First-principles data

When Li2Te3Th (No. 12) is calculated with r2SCAN+rVV10, the volume is 32.8 Å³/atom.

When C2TaTi (No. 123) is calculated with PBE, the volume is 10.8 Å³/atom.

We ran r2SCAN on NaCdF3 (R3c) and found that its volume is 14.2 Å³/atom.

When InN4Ti3 (No. 221) is calculated with LDA, the volume is 9.9 Å³/atom.

In experiments on SrMoO4 (I41/a), the volume is 14.71 Å³/atom (diffraction). We ran r2SCAN on scheelite-type SrMoO4 (I41/a) and found that its volume is 14.6 Å³/atom.

Experimentally, AuCu3 (Pm-3m) has a volume of 13.08 Å³/atom (diffraction). We ran PBEsol on AuCu3 (No. 225) and found that its volume is 12.9 Å³/atom.

When B2DyO6Sc (No. 5) is calculated with r2SCAN, the volume is 11.2 Å³/atom.

As measured, Y (P63/mmc) has a volume of 33.79 Å³/atom (diffraction). When hcp Y is calculated with MEAM (force field), the volume is 33.2 Å³/atom.

As measured, AuSe (C2/m) has a volume of 23.11 Å³/atom (diffraction). We ran r2SCAN+rVV10 on α-AuSe (C2/m) and found that its volume is 23.5 Å³/atom.

We ran PBEsol on Ba2O6SnTi (No. 123) and found that its volume is 13.3 Å³/atom.

We ran r2SCAN+D4 on Cl3F3N3P3 (No. 36) and found that its volume is 18.2 Å³/atom.

We ran LDA on SrGaGeH (P3m1) and found that its volume is 18.1 Å³/atom.

When HgBrCl (Pnma) is calculated with r2SCAN+rVV10, the volume is 28.9 Å³/atom.

When Cs2Nb3O12Re (No. 160) (no spin) is calculated with r2SCAN, the volume is 16.0 Å³/atom.

As measured, As2NaSn2 (R-3m) has a volume of 25.55 Å³/atom (diffraction). When As2NaSn2 (No. 194) is calculated with r2SCAN+rVV10, the volume is 25.8 Å³/atom.

When Mn2Na3O5 (No. 2) is calculated with r2SCAN, the volume is 10.3 Å³/atom.

We ran r2SCAN+U on CoF6Ni (No. 15) and found that its volume is 11.8 Å³/atom.

We ran r2SCAN+rVV10 on 3R-CCl2Lu2 and found that its volume is 20.0 Å³/atom.

We ran vdW-DF-C09 on BInPSb (No. 160) (+3% biaxial strain in the (0001) plane) and found that its volume is 23.2 Å³/atom.

When Zr2GeSiO8 (Cmm2) is calculated with optB86b-vdW, the volume is 10.8 Å³/atom.

Experimentally, Li2S (Fm-3m) has a volume of 15.62 Å³/atom (diffraction). When antifluorite Li2S is calculated with PET-MAD-S 1.6+D3(BJ) (machine-learned potential), the volume is 14.9 Å³/atom.

We ran r2SCAN on AlCoNb (No. 63) and found that its volume is 14.2 Å³/atom.

In experiments on CsF (Fm-3m), the volume is 27.11 Å³/atom (diffraction). We ran PBEsol on rock-salt CsF and found that its volume is 26.4 Å³/atom.

We ran r2SCAN+rVV10 on Tl3BaInI6 (R3c) and found that its volume is 42.6 Å³/atom.